At the r2SCAN meta-GGA level, Ti$_{2}$RhPtCu$_{2}$Al$_{2}$ [P-4m2] shows a formation energy from the elements of -0.7 eV atom⁻¹.

At the HSE06 hybrid DFT level, the (110) surface of Bi2OSF2 [Pmc21] (3.4 Å film) shows a calculated band-gap energy of 2.9 eV.

According to r2SCAN+rVV10, La$_{3}$BiN [P6$_{3}$/mmc] has a lightness in the CIE L*a*b* color space of 62, an a* value of 1, a color parameter b* of -4 and a CIELAB chroma C* of 4.

At the r2SCAN+U level, AgMn7O12 [Im-3] shows a g(E$_{F}$) of 0.19 per eV per atom.

According to r2SCAN meta-GGA, Pd5Cu2Al [Pbam] has an average interband contribution to Im(ε) in the 800–2500 nm range of 49.

According to PBEsol+DMFT, Y$_{5}$Nb$_{2}$O$_{12}$ [C2/m] (+1% biaxial strain in the (001) plane) has a max. long-lived d moment (PM state) of 0.125 μ_B, a highest instantaneous on-site magnetic moment of the d electrons of 1.412 μ_B and a quasiparticle mass enhancement 1/Z of 1.205.

At the r2SCAN+U level, CaMn$_{2}$ZrO$_{6}$ [R3] shows an E$_{hull}$ of 74 meV atom⁻¹ and a ρ of 4.82 g/cm3.

At the r2SCAN+U level, MnS$_{3}$O$_{9}$ [Cc] shows a splitting between the top valence band and the next same-spin band of 0.80 eV.

According to r2SCAN meta-GGA, LiMoO$_{2}$(PO$_{4}$) [P2$_{1}$/c] (at 300 K) has a frequency at 50% cumulative lattice thermal conductivity of 59 cm⁻¹ and a frequency at 90% cumulative lattice thermal conductivity of 233 cm⁻¹.

At the r2SCAN meta-GGA level, Ca$_{3}$Sn$_{2}$ [P4/mbm] shows a ρλ figure of merit along the worst transport axis of 96.4 ×10⁻¹⁶ Ω m² and a current spin polarisation P of -2 %.

According to r2SCAN meta-GGA, Ca$_{5}$InAl$_{5}$ [P-6m2] has a per-atom electron population of the occupied In(5s) states of 1.6, an occupied In 5s band centre relative to E$_{F}$ of -5.02 eV, a per-atom electron population of the occupied In(5p) states of 3.4, an occupied In 5p band centre relative to E$_{F}$ of -0.94 eV, a per-atom electron population of the occupied Al(3p) states of 2.7 and an occupied Al 3p band centre relative to E$_{F}$ of -2.57 eV.

According to r2SCAN+rVV10, a neutral P vacancy in CuPt-ordered In2AsP [R3m] (P-rich) has an unrelaxed formation energy E$_{f}$ of 3.05 eV and a change in total magnetic moment of 0.9 μ_B.

At the r2SCAN meta-GGA level, KWO$_{2}$F$_{3}$ [Imma] shows a m*$_{DOS}$ (electrons) of 7.5 m₀, a conduction band effective density of states N$_{c}$ at 300 K of 5.1e+20 per cm³, an E$_{CB2}$ − E$_{CB1}$ of 0.04 eV, an effective hole mass of 3.9 m₀, a density of states effective mass of holes of 11 m₀ and an effective density of states at the valence band edge at 300 K of 8.6e+20 per cm³.

At the PET-OMat-S (machine-learned potential) level, Pt$_{2}$MgGa [P4/mmm] shows a C44 of 62.56 GPa, a ν (Hill average) of 0.334, a speed of sound (longitudinal, polycrystalline) of 4.034 km s⁻¹, a transverse elastic wave velocity in the polycrystal of 2.013 km s⁻¹ and a θ$_{D}$ from the mean sound velocity of 269.1 K.

According to r2SCAN meta-GGA, HfFeSb [F-43m] has a g(E$_{F}$) of 0.39 per eV per atom.

According to r2SCAN meta-GGA, Er$_{3}$CuSiS$_{7}$ [P6$_{3}$] has a bulk modulus B of 74 GPa.

At the HSE06 with spin–orbit coupling level, the interface of MgS with In$_{x}$Ga$_{1-x}$As (x = 0.1875), (110) orientation, at the in-plane lattice constant of MgS shows a valence band offset ΔE$_{v}$ (positive if lower in In$_{0.1875}$Ga$_{0.8125}$As) of -2.770 eV, a calculated band gap E$_{g}$ of MgS of 4.539 eV and a calculated band gap E$_{g}$ of In$_{0.1875}$Ga$_{0.8125}$As of 1.059 eV.

At the SOGGA level, Pb3SnS4 [P-1] (C2/m order with 42% unlike pairs) shows a mean atomic volume of 25 Å³ per atom.

At the r2SCAN with HSE06 band edges level, an Ag interstitial in AgMoO$_{2}$(PO$_{4}$) [P2$_{1}$/c] (in the growth that favours it most) shows a ΔE$_{f}$(q = +1) with the Fermi energy at the VBM of -1.64 eV and a ΔE$_{f}$(q = 0) with the Fermi energy at the VBM of 0.89 eV.

According to r2SCAN meta-GGA, MnIr$_{4}$ [I4/m] has a formation energy from the elements of -0.2 eV atom⁻¹.

According to SCAN, TiSnPtS$_{6}$ [P3m1] (on the lattice of ZrSnPtS6) has a calculated band-gap energy of 0.5 eV.

According to r2SCAN+U, NiPdGaF$_{6}$ [C2/c] has a formation energy from the elements of -2.2 eV atom⁻¹.

At the r2SCAN meta-GGA level, ScCo$_{2}$Sn [I4/mmm] shows a shear elastic modulus of 84 GPa and a Young's modulus of 208 GPa.

According to r2SCAN+rVV10 shifted to the HSE06 gap, CsLiSnAs$_{2}$ [C2/m] has a calculated onset–gap separation (E$_{onset}$ − E$_{gap}$) of 0.09 eV, a photon energy at which the direct absorption coefficient reaches 10 μm⁻¹ of 2.45 eV, an α at 589 nm (direct transitions only) of 5.8 per μm and an ideal solar cell efficiency for a 0.5 μm thick absorber with direct absorption only of 21.6 %.

According to r2SCAN+U, MgMn$_{2}$GaO$_{6}$ [P1] has a first moment of the normalized phonon density of states of 391 cm⁻¹, a T$_{D}$ derived from the average phonon frequency of 749 K, a max. phononic bandgap width of 0 cm⁻¹, a zero-point vibrational energy (ZPVE) of 72.7 meV atom⁻¹ and a constant-volume specific heat capacity at 298 K of 0.614 J/g·K.

According to HSE06 hybrid DFT, K$_{2}$Cu$_{2}$TiS$_{4}$ [P4$_{2}$/mcm] has a calculated band-gap energy of 2.6 eV. In experiments on K2Cu2TiS4 (P42/mcm), the band gap is 2.04 eV (optical absorption).

At the PET-OMat-S (machine-learned potential) level, Ta$_{3}$TiW$_{2}$C$_{3}$ [P3m1] (remark: doubtful: the cell is unstable against strain in DFT) shows a bulk modulus B of 237 GPa.

According to TM, Ba$_{2}$RuFeO$_{6}$ [Fm-3m] (remark: not the ground state) has an average DOS within approximately ±0.4 eV of the Fermi level of 0.448 states/eV per atom, a spin polarisation in the vicinity of the Fermi level of 58.25 % and a largest single-site spin moment (m$_{max}$) of 3.728 μ_B.

At the r2SCAN+rVV10 shifted to the HSE06 gap level, CoAu$_{3}$(NH$_{3}$)$_{6}$(CN)$_{6}$·2H$_{2}$O [P-1] shows an index of refraction at 22° to the b-axis for a wavelength of 589 nm of 1.84, a real part of the refractive index at 589 nm with the electric field 42° off the a axis of 1.86 and a n at 589 nm along the indicatrix axis 38° from the crystallographic c axis of 1.93.

According to r2SCAN meta-GGA, Sc$_{3}$Rh [Immm] has an imaginary part of the dielectric constant due to interband transitions at 0.5 eV of 43, an imaginary part of the dielectric constant due to interband transitions at 0.75 eV of 34, an imaginary part of the dielectric constant due to interband transitions at 1 eV of 25, an imaginary part of the dielectric constant due to interband transitions at 1.25 eV of 23, an imaginary part of the dielectric constant due to interband transitions at 1.5 eV of 19 and an imaginary part of the dielectric constant due to interband transitions at 2 eV of 16.

According to r2SCAN meta-GGA, Ar diffusing interstitially in β-silicon nitride (charge state 0) has a migration energy along [0 0 1] of 0.05 eV.

At the r2SCAN+rVV10 level, a-Al₂₉Mg₁₀Hf₂.₅O₅₈.₅ (remark: a learned potential made the glass) shows a specific heat capacity in the harmonic approximation at 500 K of 0.877 J/g·K and a specific heat capacity in the harmonic approximation at 600 K of 0.920 J/g·K.